We ran r2SCAN on Y4Ga2N [I4/mmm] (remark: metallic, and in good metals electrons carry most of the heat) and found that its electronic heat conductivity λ_e at 300 K by the Wiedemann–Franz–Lorenz law is 9.2 W/(m K), its ratio of bulk modulus to shear modulus is 1.84, its P-wave velocity V_P is 5.08 km s⁻¹, its sound velocity v_T (shear mode) is 2.85 km s⁻¹, its mean sound velocity v_m is 3.17 km s⁻¹, its Debye temperature θ_D is 331 K and its minimal lattice thermal conductivity (k_min) is 0.74 W/(m K).
We ran r2SCAN on Ca2PdGe3 [No. 191] (remark: metallic, and in good metals electrons carry most of the heat) and found that its electronic heat conductivity λ_e at 300 K by the Wiedemann–Franz–Lorenz law is 24 W/(m K), its ratio of bulk modulus to shear modulus is 1.57, its P-wave velocity V_P is 4.89 km s⁻¹, its sound velocity v_T (shear mode) is 2.87 km s⁻¹, its mean sound velocity v_m is 3.18 km s⁻¹, its Debye temperature θ_D is 338 K and its minimal lattice thermal conductivity (k_min) is 0.76 W/(m K). In the lab, Ca2PdGe3 (P6/mmm) shows a Debye temperature of 298 K (calorimetric, specific heat).
When NiRuAl2 [P4/mmm] is calculated with r2SCAN (remark: metallic, and in good metals electrons carry most of the heat), the PBEsol Wiedemann-Franz electronic thermal conductivity κ_el at 300 K is 170 W/(m K), the ratio of bulk modulus to shear modulus is 1.58, the P-wave velocity V_P is 7.25 km s⁻¹, the sound velocity v_T (shear mode) is 4.25 km s⁻¹, the mean sound velocity v_m is 4.71 km s⁻¹, the Debye temperature θ_D is 604 K and the minimal lattice thermal conductivity (k_min) is 1.6 W/(m K).
We ran r2SCAN on Y2Au3GaAl4 [No. 115] (remark: metallic, and in good metals electrons carry most of the heat) and found that its electronic heat conductivity λ_e at 300 K by the Wiedemann–Franz–Lorenz law is 41 W/(m K), its ratio of bulk modulus to shear modulus is 2.76, its P-wave velocity V_P is 4.41 km s⁻¹, its sound velocity v_T (shear mode) is 2.18 km s⁻¹, its mean sound velocity v_m is 2.45 km s⁻¹, its Debye temperature θ_D is 272 K and its minimal lattice thermal conductivity (k_min) is 0.68 W/(m K).
We ran r2SCAN on Ru5Si3 [No. 55] (T = 300 K) (remark: metallic, and in good metals electrons carry most of the heat; the lattice part leaves out scattering by electrons, so may be too high) and found that its electronic heat conductivity λ_e at 300 K by the Wiedemann–Franz–Lorenz law is 9.7 W/(m K), its κ_ph ∥ a is 3.1 W/(m K), its b-direction phonon thermal conductivity k_ph is 3.6 W/(m K) and its lattice thermal conductivity κ_l in the c direction is 4.5 W/(m K).
We ran r2SCAN on MgAuSb [No. 216] (remark: metallic, and in good metals electrons carry most of the heat) and found that its electronic heat conductivity λ_e at 300 K by the Wiedemann–Franz–Lorenz law is 26 W/(m K), its ratio of bulk modulus to shear modulus is 2.80, its P-wave velocity V_P is 3.74 km s⁻¹, its sound velocity v_T (shear mode) is 1.84 km s⁻¹, its mean sound velocity v_m is 2.07 km s⁻¹, its Debye temperature θ_D is 217 K and its minimal lattice thermal conductivity (k_min) is 0.52 W/(m K).
When ErNiP [No. 194] is calculated with r2SCAN (remark: metallic, and in good metals electrons carry most of the heat), the electronic heat conductivity λ_e at 300 K by the Wiedemann–Franz–Lorenz law is 26 W/(m K), the ratio of bulk modulus to shear modulus is 1.95, the P-wave velocity V_P is 5.16 km s⁻¹, the sound velocity v_T (shear mode) is 2.84 km s⁻¹, the mean sound velocity v_m is 3.17 km s⁻¹, the Debye temperature θ_D is 372 K and the minimal lattice thermal conductivity (k_min) is 0.94 W/(m K).
We ran r2SCAN on Mg2TiTaN4 [No. 10] (remark: metallic, and in good metals electrons carry most of the heat) and found that its PBEsol Wiedemann-Franz electronic thermal conductivity κ_el at 300 K is 18 W/(m K), its ratio of bulk modulus to shear modulus is 1.34, its P-wave velocity V_P is 8.08 km s⁻¹, its sound velocity v_T (shear mode) is 4.94 km s⁻¹, its mean sound velocity v_m is 5.46 km s⁻¹, its Debye temperature θ_D is 752 K and its minimal lattice thermal conductivity (k_min) is 2.1 W/(m K).
When La2MgZn [No. 123] is calculated with r2SCAN (remark: metallic, and in good metals electrons carry most of the heat), the PBEsol Wiedemann-Franz electronic thermal conductivity κ_el at 300 K is 15 W/(m K), the ratio of bulk modulus to shear modulus is 1.78, the P-wave velocity V_P is 3.63 km s⁻¹, the sound velocity v_T (shear mode) is 2.06 km s⁻¹, the mean sound velocity v_m is 2.29 km s⁻¹, the Debye temperature θ_D is 222 K and the minimal lattice thermal conductivity (k_min) is 0.46 W/(m K).
When NiRhSi4 [No. 166] is calculated with r2SCAN (remark: metallic, and in good metals electrons carry most of the heat), the electronic heat conductivity λ_e at 300 K by the Wiedemann–Franz–Lorenz law is 54 W/(m K), the ratio of bulk modulus to shear modulus is 3.36, the P-wave velocity V_P is 6.65 km s⁻¹, the sound velocity v_T (shear mode) is 3.07 km s⁻¹, the mean sound velocity v_m is 3.46 km s⁻¹, the Debye temperature θ_D is 428 K and the minimal lattice thermal conductivity (k_min) is 1.2 W/(m K).
When YPdCuSi2 [No. 119] is calculated with r2SCAN (remark: metallic, and in good metals electrons carry most of the heat), the electronic heat conductivity λ_e at 300 K by the Wiedemann–Franz–Lorenz law is 66 W/(m K), the ratio of bulk modulus to shear modulus is 1.98, the P-wave velocity V_P is 5.92 km s⁻¹, the sound velocity v_T (shear mode) is 3.25 km s⁻¹, the mean sound velocity v_m is 3.63 km s⁻¹, the Debye temperature θ_D is 426 K and the minimal lattice thermal conductivity (k_min) is 1.1 W/(m K).
We ran r2SCAN on Ru2RhAl3 [No. 123] (remark: metallic, and in good metals electrons carry most of the heat) and found that its electronic heat conductivity λ_e at 300 K by the Wiedemann–Franz–Lorenz law is 87 W/(m K), its ratio of bulk modulus to shear modulus is 1.82, its P-wave velocity V_P is 6.86 km s⁻¹, its sound velocity v_T (shear mode) is 3.86 km s⁻¹, its mean sound velocity v_m is 4.30 km s⁻¹, its Debye temperature θ_D is 541 K and its minimal lattice thermal conductivity (k_min) is 1.5 W/(m K).
We ran r²SCAN+rVV10 on InSnSb [No. 156] (remark: metallic, and in good metals electrons carry most of the heat) and found that its κ_e at 300 K (Wiedemann–Franz, r2SCAN) is 37 W/(m K), its ratio of bulk modulus to shear modulus is 1.74, its P-wave velocity V_P is 3.32 km s⁻¹, its sound velocity v_T (shear mode) is 1.89 km s⁻¹, its mean sound velocity v_m is 2.10 km s⁻¹, its Debye temperature θ_D is 204 K and its minimal lattice thermal conductivity (k_min) is 0.42 W/(m K).
We ran r2SCAN on Pd5AlSi [P4/mmm] (remark: metallic, and in good metals electrons carry most of the heat) and found that its electronic heat conductivity λ_e at 300 K by the Wiedemann–Franz–Lorenz law is 63 W/(m K), its ratio of bulk modulus to shear modulus is 2.69, its P-wave velocity V_P is 5.37 km s⁻¹, its sound velocity v_T (shear mode) is 2.68 km s⁻¹, its mean sound velocity v_m is 3.00 km s⁻¹, its Debye temperature θ_D is 364 K and its minimal lattice thermal conductivity (k_min) is 0.99 W/(m K).
We ran r2SCAN on BaPdAlSi2 [I-4m2] (remark: metallic, and in good metals electrons carry most of the heat) and found that its electronic heat conductivity λ_e at 300 K by the Wiedemann–Franz–Lorenz law is 21 W/(m K), its ratio of bulk modulus to shear modulus is 1.72, its P-wave velocity V_P is 5.19 km s⁻¹, its sound velocity v_T (shear mode) is 2.97 km s⁻¹, its mean sound velocity v_m is 3.30 km s⁻¹, its Debye temperature θ_D is 360 K and its minimal lattice thermal conductivity (k_min) is 0.84 W/(m K).
We ran r2SCAN on HfRhPtZn [No. 119] (remark: metallic, and in good metals electrons carry most of the heat) and found that its electronic heat conductivity λ_e at 300 K by the Wiedemann–Franz–Lorenz law is 83 W/(m K), its ratio of bulk modulus to shear modulus is 2.56, its P-wave velocity V_P is 4.60 km s⁻¹, its sound velocity v_T (shear mode) is 2.33 km s⁻¹, its mean sound velocity v_m is 2.61 km s⁻¹, its Debye temperature θ_D is 312 K and its minimal lattice thermal conductivity (k_min) is 0.83 W/(m K).
When RhSn2 [No. 140] is calculated with r2SCAN (remark: metallic, and in good metals electrons carry most of the heat), the electronic heat conductivity λ_e at 300 K by the Wiedemann–Franz–Lorenz law is 39 W/(m K), the ratio of bulk modulus to shear modulus is 2.24, the P-wave velocity V_P is 4.53 km s⁻¹, the sound velocity v_T (shear mode) is 2.39 km s⁻¹, the mean sound velocity v_m is 2.68 km s⁻¹, the Debye temperature θ_D is 295 K and the minimal lattice thermal conductivity (k_min) is 0.71 W/(m K).
When Sc2ZrN2 [No. 166] is calculated with r2SCAN (remark: metallic, and in good metals electrons carry most of the heat), the PBEsol Wiedemann-Franz electronic thermal conductivity κ_el at 300 K is 33 W/(m K), the ratio of bulk modulus to shear modulus is 2.23, the P-wave velocity V_P is 6.78 km s⁻¹, the sound velocity v_T (shear mode) is 3.59 km s⁻¹, the mean sound velocity v_m is 4.01 km s⁻¹, the Debye temperature θ_D is 490 K and the minimal lattice thermal conductivity (k_min) is 1.3 W/(m K).
We ran r2SCAN on Rh4ZnSi2 [No. 123] (remark: metallic, and in good metals electrons carry most of the heat) and found that its electronic heat conductivity λ_e at 300 K by the Wiedemann–Franz–Lorenz law is 150 W/(m K), its ratio of bulk modulus to shear modulus is 2.30, its P-wave velocity V_P is 6.21 km s⁻¹, its sound velocity v_T (shear mode) is 3.26 km s⁻¹, its mean sound velocity v_m is 3.64 km s⁻¹, its Debye temperature θ_D is 455 K and its minimal lattice thermal conductivity (k_min) is 1.2 W/(m K).
When Ca2Au3Ga [Cm] is calculated with r2SCAN (remark: metallic, and in good metals electrons carry most of the heat), the electronic heat conductivity λ_e at 300 K by the Wiedemann–Franz–Lorenz law is 23 W/(m K), the ratio of bulk modulus to shear modulus is 3.56, the P-wave velocity V_P is 3.25 km s⁻¹, the sound velocity v_T (shear mode) is 1.47 km s⁻¹, the mean sound velocity v_m is 1.66 km s⁻¹, the Debye temperature θ_D is 177 K and the minimal lattice thermal conductivity (k_min) is 0.44 W/(m K).
We ran r2SCAN on LaNiBN [No. 129] (remark: metallic, and in good metals electrons carry most of the heat) and found that its PBEsol Wiedemann-Franz electronic thermal conductivity κ_el at 300 K is 32 W/(m K), its ratio of bulk modulus to shear modulus is 2.59, its P-wave velocity V_P is 5.80 km s⁻¹, its sound velocity v_T (shear mode) is 2.93 km s⁻¹, its mean sound velocity v_m is 3.28 km s⁻¹, its Debye temperature θ_D is 416 K and its minimal lattice thermal conductivity (k_min) is 1.2 W/(m K). When it is measured, the Debye temperature is 412 K (polycrystal, calorimetric, heat capacity).
When LaNiRh2B [No. 123] is calculated with r2SCAN (remark: metallic, and in good metals electrons carry most of the heat), the electronic heat conductivity λ_e at 300 K by the Wiedemann–Franz–Lorenz law is 43 W/(m K), the ratio of bulk modulus to shear modulus is 3.03, the P-wave velocity V_P is 5.09 km s⁻¹, the sound velocity v_T (shear mode) is 2.43 km s⁻¹, the mean sound velocity v_m is 2.74 km s⁻¹, the Debye temperature θ_D is 332 K and the minimal lattice thermal conductivity (k_min) is 0.92 W/(m K).
When Nb3W [No. 225] is calculated with r2SCAN (remark: metallic, and in good metals electrons carry most of the heat), the electronic heat conductivity λ_e at 300 K by the Wiedemann–Franz–Lorenz law is 66 W/(m K), the ratio of bulk modulus to shear modulus is 5.59, the P-wave velocity V_P is 4.82 km s⁻¹, the sound velocity v_T (shear mode) is 1.83 km s⁻¹, the mean sound velocity v_m is 2.08 km s⁻¹, the Debye temperature θ_D is 239 K and the minimal lattice thermal conductivity (k_min) is 0.70 W/(m K).